According to r2SCAN+rVV10, Sn2P2O7 (P-1) has a volume of 15.3 Å³/atom. Experimentally, ScB12 (Fm-3m) has a volume of 7.80 Å³/atom (diffraction). According to PET-OMat-S (machine-learned potential), cubic ScB12 has a volume of 7.8 Å³/atom. At the r2SCAN+rVV10 level, 1T-HfS2 (at 4.5 GPa) shows a volume of 20.3 Å³/atom. At the r2SCAN+rVV10 level, Lu4GeSe3 (I4/mmm) shows a volume of 22.2 Å³/atom.